Simulation summary

F₂Mo₅O₁₄ (Cm) by r²SCAN+rVV10 -> volume per atom 12.3 Å3/atom
BaCaO₆Pd₂ (Amm2) by HSE06 -> volume per atom 12.3 Å3/atom
titanium nickel tin (TiNiSn) (Pnma) by r²SCAN -> volume per atom 16.5 Å3/atom; vs measured: TiNiSn (F-43m): volume = 17.47 Å³/atom (diffraction)
Co₄Ge₄Ta (C2/m) by r²SCAN -> volume per atom 13.2 Å3/atom
NbRu₅Ti₄ (P4/mmm) by r²SCAN -> volume per atom 14.7 Å3/atom
Cl₈H₂RbRe (P-1) by r²SCAN+rVV10 -> volume per atom 25.1 Å3/atom
K₂O₆OsSr (Fm-3m) by r²SCAN -> volume per atom 15.7 Å3/atom
tin selenohypodiphosphate (Sn₂P₂Se₆) (P2₁/c) by r²SCAN+rVV10 -> volume per atom 25.8 Å3/atom; vs measured: volume = 25.23 Å³/atom (diffraction)